Computed values

## Pa2H2SeS [P-3m1, no. 164]
r²SCAN results
E_above_hull: 0.0 meV per atom
atomization energy per atom: 5.05 eV atom⁻¹
DOS at EF: 0.63 per eV per atom
bare linear specific-heat coefficient γb: 9.00 mJ/(mol K²)
crystal density: 9.67 g/cm3
formation enthalpy with spin-orbit coupling: -1.229 eV atom⁻¹

## Ga5Rh3Tb2 [Ibam, no. 72]
ab initio molecular dynamics (r2SCAN, at a learned potential's melting point) results
AIMD enthalpy change on melting: 224 kJ/mol
volume change on melting: 4.0 %
solid-phase volume Vs at the calculated Tm (AIMD): 18.57 A^3/atom
AIMD liquid density at the calculated melting point: 8.39 g/cm3
liquid-phase diffusion constant ⟨D⟩ averaged over all atoms at the computed melting point, from DFT-MD: 0.7 10⁻⁵ cm²/s
electronic DOS at EF of the melt from ab initio molecular dynamics at the calculated melting temperature: 0.49 per eV and atom

## ZnCo4Cr3 [R-3m, no. 166]
PBEsol+DMFT results
electronic specific-heat coefficient γ: 193.76 mJ/(mol K²)

## ordered Ba0.125Ca0.875WO4 [P-4, no. 81]
r2SCAN, quasi-harmonic to first order, at constant pressure, with the electrons' part, if any results
heat capacity at constant pressure at 300 K (r2SCAN): 115.2 J/(mol K)

## Al2AuBa2 [C2/c, no. 15]
r²SCAN results
E_above_hull: 100 meV per atom
atomization energy per atom: 3.36 eV atom⁻¹
DOS at EF: 0.59 per eV per atom
bare linear specific-heat coefficient γb: 7.00 mJ/(mol K²)
crystal density: 5.64 g/cm3
formation enthalpy with spin-orbit coupling: -0.441 eV atom⁻¹

## VCo3 [Pm-3m]
PBEsol+DMFT results
electronic specific-heat coefficient γ: 11.380 mJ/(mol K²)

## RhCr2C [R3m, no. 160]
r²SCAN results
E_above_hull: 71 meV per atom
atomization energy per atom: 5.01 eV atom⁻¹
DOS at EF: 0.82 per eV per atom
bare linear specific-heat coefficient γb: 7.72 mJ/(mol K²)
crystal density: 8.31 g/cm3

## Al4PtBa [Pmma, no. 51]
r²SCAN results
E_above_hull: 54 meV per atom
atomization energy per atom: 4.30 eV atom⁻¹
DOS at EF: 0.22 per eV per atom
bare linear specific-heat coefficient γb: 3.18 mJ/(mol K²)
crystal density: 5.56 g/cm3
formation enthalpy with spin-orbit coupling: -0.616 eV atom⁻¹

## ordered CuGaTe0.5Se1.5 [C2, no. 5]
r²SCAN results
S_vib(50 K): 20.4 J/(mol K)
S_vib(100 K): 56.0 J/(mol K)
S_vib(200 K): 111.6 J/(mol K)
S_vib(298 K): 148.8 J/(mol K)
S_vib(600 K): 216.8 J/(mol K)
S_vib(1000 K): 267.2 J/(mol K)

## Mg2Zr3PdPt2Al [Amm2]
r²SCAN results
E_above_hull: 19 meV per atom
atomization energy per atom: 5.22 eV atom⁻¹
DOS at EF: 0.55 per eV per atom
bare linear specific-heat coefficient γb: 11.79 mJ/(mol K²)
crystal density: 8.42 g/cm3
formation enthalpy with spin-orbit coupling: -0.826 eV atom⁻¹

## β-KSiH3
r²SCAN results
constant-volume heat capacity at 50 K: 23.0 J/(mol K)
constant-volume heat capacity at 100 K: 42.0 J/(mol K)
constant-volume heat capacity at 200 K: 60.0 J/(mol K)
constant-volume heat capacity at 298 K: 71.5 J/(mol K)
constant-volume heat capacity at 600 K: 94.0 J/(mol K)
constant-volume heat capacity at 1000 K: 109.0 J/(mol K)

## Ga6Zn2Cu [R3, no. 146]
r²SCAN results
E_above_hull: 143 meV per atom
atomization energy per atom: 2.55 eV atom⁻¹
DOS at EF: 0.30 per eV per atom
bare linear specific-heat coefficient γb: 6.39 mJ/(mol K²)
crystal density: 6.60 g/cm3

## ordered Mg0.25Zn0.75Te [I-42m, no. 121]
r2SCAN+rVV10 results
constant-volume heat capacity at 50 K: 20.4 J/(mol K)
constant-volume heat capacity at 100 K: 35.8 J/(mol K)
constant-volume heat capacity at 200 K: 45.4 J/(mol K)
constant-volume heat capacity at 298 K: 47.8 J/(mol K)
constant-volume heat capacity at 600 K: 49.4 J/(mol K)
constant-volume heat capacity at 1000 K: 49.6 J/(mol K)

## NiS [Fm-3m, no. 225]
r2SCAN, quasi-harmonic to first order, at constant pressure, with the electrons' part, if any results
heat capacity at constant pressure at 300 K (r2SCAN): 45.8 J/(mol K)
measured: NiS (γ, R3m): heat capacity 47.1 J/(mol K) (298.15 K)

## ZrW2O8 [C2/m]
r2SCAN+rVV10 results
constant-volume heat capacity at 50 K: 41 J/(mol K)
constant-volume heat capacity at 100 K: 97 J/(mol K)
constant-volume heat capacity at 200 K: 166 J/(mol K)
constant-volume heat capacity at 298 K: 202 J/(mol K)
constant-volume heat capacity at 600 K: 249 J/(mol K)
constant-volume heat capacity at 1000 K: 264 J/(mol K)
measured: ZrW2O8 (α, P213): heat capacity 207.01 J/(mol K) (298.15 K)

## amorphous (Al2O3)0.307(HfO2)0.471(WO3)0.222
r2SCAN+rVV10 results
remark: a learned potential made the glass
S_vib(300 K): 2.12 k_B per atom
ZPE: 79.1 meV per atom

## CrPO4F [C2/c, no. 15]
r2SCAN+U results
constant-volume heat capacity at 50 K: 12.6 J/(mol K)
constant-volume heat capacity at 100 K: 40.6 J/(mol K)
constant-volume heat capacity at 200 K: 87.5 J/(mol K)
constant-volume heat capacity at 298 K: 116.2 J/(mol K)
constant-volume heat capacity at 600 K: 153.3 J/(mol K)
constant-volume heat capacity at 1000 K: 165.9 J/(mol K)

## CuPd2 [P63/mmc, no. 194]
r²SCAN results
E_above_hull: 67 meV per atom
atomization energy per atom: 4.05 eV atom⁻¹
DOS at EF: 1.15 per eV per atom
bare linear specific-heat coefficient γb: 8.10 mJ/(mol K²)
crystal density: 10.93 g/cm3

## AlFeV6 [Amm2, no. 38]
r²SCAN results
E_above_hull: 86 meV per atom
atomization energy per atom: 4.63 eV atom⁻¹
DOS at EF: 0.76 per eV per atom
bare linear specific-heat coefficient γb: 14.32 mJ/(mol K²)
crystal density: 6.13 g/cm3

## TiIr2RhAl4 [R-3m], (11-20) surface, 6.4 Å film
PBEsol+DMFT results
remark: not the ground state
electronic specific-heat coefficient γ: 17.672 mJ/(mol K²)

## GaNi5As2 [Immm, no. 71]
r²SCAN results
E_above_hull: 42 meV per atom
atomization energy per atom: 4.25 eV atom⁻¹
DOS at EF: 0.68 per eV per atom
bare linear specific-heat coefficient γb: 12.80 mJ/(mol K²)
crystal density: 8.45 g/cm3

## ordered Mg0.5Hg0.5O [R-3m, no. 166]
r²SCAN results
constant-volume heat capacity at 50 K: 8.8 J/(mol K)
constant-volume heat capacity at 100 K: 18.0 J/(mol K)
constant-volume heat capacity at 200 K: 32.4 J/(mol K)
constant-volume heat capacity at 298 K: 39.8 J/(mol K)
constant-volume heat capacity at 600 K: 46.8 J/(mol K)
constant-volume heat capacity at 1000 K: 48.8 J/(mol K)

## GaPdNiBa [R3m, no. 160]
r²SCAN results
E_above_hull: 53 meV per atom
atomization energy per atom: 3.90 eV atom⁻¹
DOS at EF: 0.53 per eV per atom
bare linear specific-heat coefficient γb: 5.00 mJ/(mol K²)
crystal density: 6.91 g/cm3

## BaZnGa3 [I4mm]
r²SCAN results
E_above_hull: 13 meV per atom
atomization energy per atom: 2.85 eV atom⁻¹
DOS at EF: 0.39 per eV per atom
bare linear specific-heat coefficient γb: 4.55 mJ/(mol K²)
crystal density: 6.19 g/cm3

## Nb5Se4 [I4/m, no. 87]
PBEsol+DMFT results
electronic specific-heat coefficient γ: 12.249 mJ/(mol K²)
measured: Sommerfeld coefficient 18.09 mJ/(mol K²) (at a low temperature, by heat capacity, on a polycrystal)

## ordered MgGeAs1.5P0.5 [C2, no. 5]
r²SCAN results
S_vib(50 K): 12.8 J/(mol K)
S_vib(100 K): 38.8 J/(mol K)
S_vib(200 K): 86.0 J/(mol K)
S_vib(298 K): 120.8 J/(mol K)
S_vib(600 K): 186.8 J/(mol K)
S_vib(1000 K): 237.2 J/(mol K)

## Ni3In7 alloyed with Bi at 1 of 14 In positions
r²SCAN results
(V_compound − V_elements)/V_elements: -10.82 %
formation energy (E_form): -0.1540 eV/atom
signed distance to the convex hull of competing phases (negative if stable): 0.0255 eV/atom

## L12-ordered Pt3Co, -0.75% axial strain in the [110] direction
PBEsol+DMFT results
electronic specific-heat coefficient γ: 87.20 mJ/(mol K²)

## amorphous Ge34Te35Se31 (at.%)
r2SCAN+rVV10 results
remark: a learned potential made the glass
S_vib(300 K): 5.23 k_B per atom
ZPE: 24.1 meV per atom

## Cu3Sn with Zn on 2 of 10 Sn sites
r²SCAN results
(V_compound − V_elements)/V_elements: -8.09 %
formation energy (E_form): -0.01020 eV/atom
signed distance to the convex hull of competing phases (negative if stable): 0.022 eV/atom

## Bi6PdIr [R-3, no. 148]
r2SCAN+rVV10 results
E_above_hull: 115 meV per atom
atomization energy per atom: 3.41 eV atom⁻¹
DOS at EF: 0.51 per eV per atom
bare linear specific-heat coefficient γb: 9.52 mJ/(mol K²)
crystal density: 11.76 g/cm3
formation enthalpy with spin-orbit coupling: 0.042 eV atom⁻¹

## RhZr2Mg [P4mm, no. 99], under an applied pressure of 6 GPa
PBEsol+DMFT results
electronic specific-heat coefficient γ: 3.752 mJ/(mol K²)